Calculated properties

* Zr3Ni3PdAs4 (space group Pm): r²SCAN distance to the convex hull 41 meV/atom, E_coh 5.11 eV/atom, N(EF) 0.16 per eV per atom, unrenormalised electronic heat capacity coefficient 4.1 mJ/(mol K²), calculated density 7.71 g/cm^3
* CaAu6In2 (space group C2/m): r²SCAN distance to the convex hull 74 meV/atom, E_coh 3.40 eV/atom, N(EF) 0.24 per eV per atom, unrenormalised electronic heat capacity coefficient 5.04 mJ/(mol K²), calculated density 13.67 g/cm^3, energy of formation including the spin-orbit interaction -0.347 eV/atom
* Zn-substituted PtGa2 (3 of 14 Ga sites): r²SCAN volumetric change from elements to compound 0.749 %, formation enthalpy -0.596 eV/atom, energy relative to competing phases 0.0044 eV/atom
* B4NdOs4 (space group No. 86): r²SCAN (remark: 4f levels left out) distance to the convex hull 0.0 meV/atom, N(EF) 0.71 per eV per atom, unrenormalised electronic heat capacity coefficient 15.03 mJ/(mol K²), calculated density 13.7 g/cm^3, energy of formation including the spin-orbit interaction -0.421 eV/atom
* Ge4IrNi3Sr2 (space group No. 115): r²SCAN distance to the convex hull 38 meV/atom, E_coh 4.55 eV/atom, N(EF) 0.48 per eV per atom, unrenormalised electronic heat capacity coefficient 11.3 mJ/(mol K²), calculated density 7.90 g/cm^3, energy of formation including the spin-orbit interaction -0.529 eV/atom
* Ag3Ba2O6Sr (space group No. 123): r²SCAN distance to the convex hull 64 meV/atom, E_coh 4.20 eV/atom, N(EF) 0.39 per eV per atom, unrenormalised electronic heat capacity coefficient 10.9 mJ/(mol K²), calculated density 6.27 g/cm^3
* Au2Ca8Pt (space group No. 12): r²SCAN distance to the convex hull 50 meV/atom, E_coh 3.20 eV/atom, N(EF) 0.64 per eV per atom, unrenormalised electronic heat capacity coefficient 16.6 mJ/(mol K²), calculated density 4.01 g/cm^3, energy of formation including the spin-orbit interaction -0.547 eV/atom
* Mg4Pd15Zn (space group No. 123): r²SCAN distance to the convex hull 19 meV/atom, E_coh 3.92 eV/atom, N(EF) 0.93 per eV per atom, unrenormalised electronic heat capacity coefficient 43.8 mJ/(mol K²), calculated density 9.69 g/cm^3
* BaPt2Ga2 (space group P21/c): r²SCAN distance to the convex hull 0.0 meV/atom, E_coh 4.74 eV/atom, N(EF) 0.38 per eV per atom, unrenormalised electronic heat capacity coefficient 4.50 mJ/(mol K²), calculated density 9.67 g/cm^3, energy of formation including the spin-orbit interaction -0.897 eV/atom
* amorphous Hf0.77Al0.15Zr0.08O1.35N0.38: r2SCAN+rVV10 (remark: a learned potential made the glass) vibrational entropy at 300 K 2.33 k_B per atom, zero-point vibrational energy (ZPVE) 70.7 meV/atom
* Ta2Ir3B5 (space group Imm2): r²SCAN distance to the convex hull 55 meV/atom, E_coh 7.36 eV/atom, N(EF) 0.25 per eV per atom, unrenormalised electronic heat capacity coefficient 5.9 mJ/(mol K²), calculated density 15.04 g/cm^3, energy of formation including the spin-orbit interaction -0.529 eV/atom
* nickel monosilicide (NiSi) (space group No. 59), sheared by +3.38% between the [001] and [010] axes: PBEsol+DMFT γel 1.378 mJ/(mol K²) [observed: unstrained NiSi (Pnma): Sommerfeld coefficient = 1.73 mJ/(mol K²)]
* Nb2TaTi (space group No. 216): r²SCAN lowest Γ-point phonon frequency excluding acoustic modes (imaginary reported as negative) 80.60 cm^-1, coefficient of linear expansion at 300 K averaged over the three principal axes 8.494 ppm/K, heat-capacity-weighted average of the mode Grüneisen parameters at 300 K 1.796, heat capacity at 300 K under constant pressure 101.96 J/(mol K), 298.15 K entropy 158.64 J/(mol K)
* Ir7Sc4Sn6 (space group No. 229): r²SCAN distance to the convex hull 60 meV/atom, E_coh 5.72 eV/atom, N(EF) 0.38 per eV per atom, unrenormalised electronic heat capacity coefficient 15.1 mJ/(mol K²), calculated density 11.92 g/cm^3, energy of formation including the spin-orbit interaction -0.667 eV/atom
* ClMoO4Sm (space group No. 12): r²SCAN phonon contribution to the entropy (T = 50 K) 18.9 J/(mol K), phonon contribution to the entropy (T = 100 K) 57.4 J/(mol K), phonon contribution to the entropy (T = 200 K) 126.7 J/(mol K), phonon contribution to the entropy (T = 298 K) 178.5 J/(mol K), phonon contribution to the entropy (T = 600 K) 283.5 J/(mol K), phonon contribution to the entropy (T = 1000 K) 368.2 J/(mol K)
* Ta5Nb6W (space group Immm): r²SCAN distance to the convex hull 24 meV/atom, E_coh 7.20 eV/atom, N(EF) 1.20 per eV per atom, unrenormalised electronic heat capacity coefficient 34.0 mJ/(mol K²), calculated density 12.78 g/cm^3, energy of formation including the spin-orbit interaction 0.000 eV/atom
* AlFeSi2 (space group No. 63): PBEsol+DMFT γel 4.524 mJ/(mol K²)
* ErFMoO4 (space group No. 14): r²SCAN constant-volume heat capacity at 50 K 25.9 J/(mol K), constant-volume heat capacity at 100 K 64.4 J/(mol K), constant-volume heat capacity at 200 K 110.6 J/(mol K), constant-volume heat capacity at 298 K 133.0 J/(mol K), constant-volume heat capacity at 600 K 160.3 J/(mol K), constant-volume heat capacity at 1000 K 168.7 J/(mol K)
* OsB (space group P-6m2): a learned potential, harmonic, on a structure that the potential relaxed and DFT didn't upper edge divided by lower edge of the lowest-frequency gap in the phonon spectrum computed with a machine-learning force field (1 without a gap) 2, ZPE (MLIP) 72.9 meV/atom, vibrational entropy at 298 K from a machine-learning potential 35.8 J/(mol K)
* Ca2MgSb2 (space group No. 36): r2SCAN+rVV10 constant-volume heat capacity at 50 K 45.0 J/(mol K), constant-volume heat capacity at 100 K 86.5 J/(mol K), constant-volume heat capacity at 200 K 112.0 J/(mol K), constant-volume heat capacity at 298 K 118.5 J/(mol K), constant-volume heat capacity at 600 K 123.0 J/(mol K), constant-volume heat capacity at 1000 K 124.0 J/(mol K)
* MoRh8 (space group No. 139): PBEsol+DMFT γel 27.630 mJ/(mol K²)
* HfMn2Ru2Ti2Zr (space group No. 115): PBEsol+DMFT γel 26.536 mJ/(mol K²)
* Ca2YGa8 (space group Immm): r²SCAN distance to the convex hull 4 meV/atom, E_coh 3.38 eV/atom, N(EF) 0.30 per eV per atom, unrenormalised electronic heat capacity coefficient 7.7 mJ/(mol K²), calculated density 5.30 g/cm^3
* B6Ba7GaO18 (space group No. 148): r²SCAN constant-volume heat capacity at 50 K 150 J/(mol K), constant-volume heat capacity at 100 K 310 J/(mol K), constant-volume heat capacity at 200 K 474 J/(mol K), constant-volume heat capacity at 298 K 566 J/(mol K), constant-volume heat capacity at 600 K 701 J/(mol K), constant-volume heat capacity at 1000 K 758 J/(mol K)
* Al2SrTe4 (space group No. 97): PET-OMAD-S (machine-learned potential) 298.15 K entropy 290.15 J/(mol K)
* Ca4Cu5Sn3 (space group No. 8): r²SCAN distance to the convex hull 80 meV/atom, E_coh 3.49 eV/atom, N(EF) 0.30 per eV per atom, unrenormalised electronic heat capacity coefficient 8.4 mJ/(mol K²), calculated density 5.41 g/cm^3, energy of formation including the spin-orbit interaction -0.362 eV/atom
* Co6ZnGaSn4 (space group P6/mmm): PBEsol+DMFT γel 75.36 mJ/(mol K²)
* B4CrMg (space group No. 55): r2SCAN, harmonic r2SCAN vibrational entropy at 298 K 69.0 J/(mol K), r2SCAN maximum zone-center phonon frequency without the nonanalytic correction 1006 cm^-1, r²SCAN minimum phonon frequency (negative if imaginary, otherwise set to 0) 0 cm^-1, lowest Γ-point optical phonon frequency (r2SCAN, negative if imaginary) 142 cm^-1, average phonon frequency (r2SCAN) 516 cm^-1, zero-point energy EZP from r2SCAN phonons 95.9 meV/atom
* FeIrMoPb (space group No. 160), lattice fixed to that of MoFeIrGe: PBEsol+DMFT γel 68.68 mJ/(mol K²)
* IrSeSn (space group No. 14): r²SCAN phonon contribution to the entropy (T = 50 K) 8.7 J/(mol K), phonon contribution to the entropy (T = 100 K) 32.4 J/(mol K), phonon contribution to the entropy (T = 200 K) 73.2 J/(mol K), phonon contribution to the entropy (T = 298 K) 100.5 J/(mol K), phonon contribution to the entropy (T = 600 K) 151.2 J/(mol K), phonon contribution to the entropy (T = 1000 K) 189.3 J/(mol K)
* AgZn2Zr (space group No. 123): r²SCAN distance to the convex hull 104 meV/atom, E_coh 3.05 eV/atom, N(EF) 0.50 per eV per atom, unrenormalised electronic heat capacity coefficient 4.72 mJ/(mol K²), calculated density 8.10 g/cm^3
* Co4Cr3Zn (space group No. 166): PBEsol+DMFT γel 193.76 mJ/(mol K²)